According to r2SCAN+rVV10, Ni₃Sr₂ (space group P3̄m1) has a rigidity modulus of 18.2 GPa, a Young's modulus of 47.6 GPa, a Poisson's ratio of 0.31, a mass density of 4.74 g/cm³, a bulk modulus (K) of 37.2 GPa and a universal anisotropy index A^U of 8.5.
According to DFT-r2SCAN, Ni₂Ho₅Sb (space group I4/mcm) has a rigidity modulus of 26 GPa and a Young's modulus of 69 GPa.
According to DFT-r2SCAN, Pd₆La₂Sb (space group C2/m) has a rigidity modulus of 28.3 GPa, a Young's modulus of 78.5 GPa, a Poisson's ratio of 0.39, a mass density of 9.55 g/cm³, a bulk modulus (K) of 116 GPa and a universal anisotropy index A^U of 0.49.
According to r2SCAN+rVV10, wurtzite AlAs (space group P63mc) has a rigidity modulus of 43 GPa and a Young's modulus of 109 GPa. When AlAs (F-43m) is measured, the shear modulus is 44 GPa and the Young's modulus is 116 GPa.
According to DFT-r2SCAN, CuAuSn (space group I4/mmm) has a rigidity modulus of 34 GPa and a Young's modulus of 93 GPa.
According to DFT-r2SCAN, In₂Zn₂Sr₃Ge₄ (space group P3̄m1) has a rigidity modulus of 35.8 GPa, a Young's modulus of 86.6 GPa, a Poisson's ratio of 0.21, a mass density of 5.42 g/cm³, a bulk modulus (K) of 48.6 GPa and a universal anisotropy index A^U of 0.33.
At the r2SCAN+rVV10 level, C₁₂H₆N₄O₂Zn (space group Pc) shows a rigidity modulus of 9.9 GPa, a Young's modulus of 26.1 GPa, a Poisson's ratio of 0.32, a mass density of 1.94 g/cm³, a bulk modulus (K) of 19.4 GPa and a universal anisotropy index A^U of 3.9.
According to DFT-r2SCAN, Rb₂Al₂O₉P₂ (space group P1̄) has a rigidity modulus of 20.1 GPa, a Young's modulus of 49.3 GPa, a Poisson's ratio of 0.22, a mass density of 3.08 g/cm³, a bulk modulus (K) of 27.8 GPa and a universal anisotropy index A^U of 1.8.
At the DFT-r2SCAN level, Fe₁₂Dy₂P₇ (space group Pm) shows a rigidity modulus of 75.8 GPa, a Young's modulus of 189 GPa, a Poisson's ratio of 0.25, a mass density of 7.46 g/cm³, a bulk modulus (K) of 125 GPa and a universal anisotropy index A^U of 0.30.
According to DFT-r2SCAN, AlTi₂N MAX phase has a rigidity modulus of 130 GPa, a Young's modulus of 310 GPa, a Poisson's ratio of 0.19, a mass density of 4.35 g/cm³, a bulk modulus (K) of 168 GPa and a universal anisotropy index A^U of 0.04. Experiment gives AlTi2N (P63/mmc) a shear modulus of 124 GPa (MAX phase, hexagonal), a Young's modulus of 235 GPa (ceramic, approximate, 96 wt% pure, hot-pressed at 1300 C, ultrasonic), a Poisson's ratio of 0.18 (MAX phase, hexagonal), a density of 4.3 g/cm³ (hexagonal H phase, calculated from lattice parameters) and a bulk modulus of 176.3 GPa (ultrasonic pulse echo).
According to DFT-r2SCAN, GaTiMn₂ (space group Fm3̄m) has a rigidity modulus of 57.3 GPa, a Young's modulus of 141 GPa, a Poisson's ratio of 0.23, a mass density of 6.63 g/cm³, a bulk modulus (K) of 85.9 GPa and a universal anisotropy index A^U of 1.8.
At the DFT-r2SCAN level, VFe4Al3 (space group P4/mmm) shows a rigidity modulus of 111 GPa, a Young's modulus of 260 GPa, a Poisson's ratio of 0.17, a mass density of 6.18 g/cm³, a bulk modulus (K) of 130 GPa and a universal anisotropy index A^U of 0.32.
At the DFT-r2SCAN level, AuPd₆V (space group P4/mmm) shows a rigidity modulus of 56 GPa and a Young's modulus of 153 GPa.
According to DFT-r2SCAN, Zn₄Ca₃Si₂ (space group C2/m) has a rigidity modulus of 39.8 GPa, a Young's modulus of 95.7 GPa, a Poisson's ratio of 0.20, a mass density of 3.85 g/cm³, a bulk modulus (K) of 47.4 GPa and a universal anisotropy index A^U of 1.5.
According to DFT-r2SCAN, Ga₂ZrGe (space group Cmcm) has a rigidity modulus of 74 GPa and a Young's modulus of 180 GPa.
According to r2SCAN+rVV10, MgSrBaSe₃ (space group Pnma) has a rigidity modulus of 23.8 GPa, a Young's modulus of 60.3 GPa, a Poisson's ratio of 0.27, a mass density of 4.63 g/cm³, a bulk modulus (K) of 43.2 GPa and a universal anisotropy index A^U of 0.07.
According to DFT-r2SCAN, ZrTaPt6 (space group P63/mmc) has a rigidity modulus of 110 GPa and a Young's modulus of 289 GPa.
According to DFT-r2SCAN, Ru₃HfSc₂ (space group P3̄m1) has a rigidity modulus of 75.3 GPa, a Young's modulus of 197 GPa, a Poisson's ratio of 0.31, a mass density of 9.63 g/cm³, a bulk modulus (K) of 172 GPa and a universal anisotropy index A^U of 0.43.
According to DFT-r2SCAN, RbNaMo3O10 (space group Pnma) has a rigidity modulus of 19.7 GPa, a Young's modulus of 50.5 GPa, a Poisson's ratio of 0.28, a mass density of 4.12 g/cm³, a bulk modulus (K) of 31.0 GPa and a universal anisotropy index A^U of 2.5.
According to DFT-r2SCAN, MgCuO₂ (space group Cmme) has a rigidity modulus of 89.5 GPa, a Young's modulus of 227 GPa, a Poisson's ratio of 0.27, a mass density of 5.28 g/cm³, a bulk modulus (K) of 157 GPa and a universal anisotropy index A^U of 0.27.
According to DFT-r2SCAN, AlTi₆Si (space group P6̄m2) has a rigidity modulus of 43 GPa and a Young's modulus of 117 GPa.
At the r2SCAN+rVV10 level, C₁₀H₁₄Cd₂Cl₄CuN₄O₈ (space group P1̄) shows a rigidity modulus of 8.1 GPa, a Young's modulus of 21.6 GPa, a Poisson's ratio of 0.33, a mass density of 2.43 g/cm³, a bulk modulus (K) of 17.8 GPa and a universal anisotropy index A^U of 5.4.
According to DFT-r2SCAN, Au₈Cu (space group I4/mmm) has a rigidity modulus of 20.5 GPa, a Young's modulus of 59.0 GPa, a Poisson's ratio of 0.44, a mass density of 17.9 g/cm³, a bulk modulus (K) of 155 GPa and a universal anisotropy index A^U of 0.90.
According to r2SCAN+U, Cr₂MnCoO₆ (space group R3) has a rigidity modulus of 109 GPa, a Young's modulus of 281 GPa, a Poisson's ratio of 0.29, a mass density of 5.36 g/cm³, a bulk modulus (K) of 219 GPa and a universal anisotropy index A^U of 0.03.